First-principles data

With r²SCAN, we obtain for ordered Ta₁.₅Nb₁.₅Rh (#25) an Im ε_inter at ħω = 0.5 eV of 90, an Im ε_inter at ħω = 0.75 eV of 74, an Im ε_inter at ħω = 1 eV of 55, an Im ε_inter at ħω = 1.25 eV of 52, an Im ε_inter at ħω = 1.5 eV of 50 and an Im ε_inter at ħω = 2 eV of 37.
Calculations on CoInCr₄Se₈ (#216) with HSE yield a calculated energy gap of 0.0 eV.
Calculations on Pd₄P (#6) with r²SCAN yield a formation energy of -0.4 eV/atom.
Calculations on F-43m BeTe(110) on P3121 BaZnO2(01-12) with r²SCAN+rVV10 with HSE06 band edges yield a valence band lineup (film measured from the substrate) of 1.93 eV and a conduction band lineup (film measured from the substrate) of 0.336 eV.
As measured, SrZrO3 (Pnma) has a volume of 13.79 Å³/atom (diffraction). With r²SCAN, we obtain for tetragonal strontium zirconate an atomic volume of 14 Å^3/atom.
With r²SCAN+D4, we obtain for the neutral V_Cu defect in cubic potassium copper fluoride (40 atoms per supercell, pure elements as reference) a formation energy E_f of 2.1 eV.
With r²SCAN+rVV10, we obtain for La₃BiTe₂ (#65) a partial DOS of La 5d states at EF per eV and La atom of 0.74, a partial DOS of La 4f states at EF per eV and La atom of 0.17, a partial DOS of Bi 6s states at EF per eV and Bi atom of 0.004, a partial DOS of Bi 6p states at EF per eV and Bi atom of 0.095, a partial DOS of Te 5s states at EF per eV and Te atom of 0.003 and a partial DOS of Te 5p states at EF per eV and Te atom of 0.060.
With r²SCAN, we obtain for Fe₅Pt₃ (#65) a largest site-resolved magnetic moment of 3.22 μB, a spontaneous magnetization of 1.77 T, an absolute spin polarisation at the Fermi level of 54 % and an energy gain of the FM state over the most stable alternative spin configuration of 91 meV per magnetic atom.
With r²SCAN, we obtain for Ni₄AuSe₈ (#216) a Ni 3d PDOS per atom integrated over occupied states of 8.6, a mean energy of the filled nickel 3d states measured from the Fermi level of -2.88 eV, an Au 5d PDOS per atom integrated over occupied states of 9.5, a mean energy of the filled gold 5d states measured from the Fermi level of -4.65 eV, a Se 4p PDOS per atom integrated over occupied states of 4.4 and a mean energy of the filled selenium 4p states measured from the Fermi level of -3.85 eV.
Calculations on TaPdTe₄ (#8) (+1% isotropic strain within the (100) plane) with MGGAC yield a density of states within about 0.2 eV of the Fermi energy of 0.535 states/eV per atom.
With r²SCAN-L, we obtain for calcium magnesium oxide (#129) an atomic volume of 13 Å^3/atom.
Calculations on aluminum fluoride (001) (#63) (half a plane of F termination above F and Al, from the bulk band edges) with HSE yield a valence band maximum below the vacuum level of 13.2 eV.
Calculations on C₂₂H₁₆N₂O₁₂ (#2) with r²SCAN+rVV10 yield a N 2p PDOS per atom integrated over occupied states of 3.5 and a nitrogen 2p band centre (filled states only, valence band top at zero) of -6.78 eV.
Calculations on CaCd₃ (#221) with GGA-PBEsol yield a theoretical density of 6.624 g/cm³, an average nearest-neighbor distance ⟨dNN⟩ of 3.222 angstrom, a length of lattice vector a of 4.556 angstrom and an average nearest-neighbor distance at the 12-coordinate Cd site of 3.222 angstrom.
Calculations on CaWF₆ (#148) with HSE yield an optical dielectric constant of 2.06, a refractive index n of 1.43, a birefringence δ of 0.014, a sub-gap reflectivity R of 0.032 and an electronic polarisability of 8.23 Å³ per formula unit.
Calculations on NbPd₄Cu (#12) with r²SCAN yield a partial DOS of Nb 4d states at EF per eV and Nb atom of 1.09, a partial DOS of Pd 4d states at EF per eV and Pd atom of 0.24 and a partial DOS of Cu 3d states at EF per eV and Cu atom of 0.15.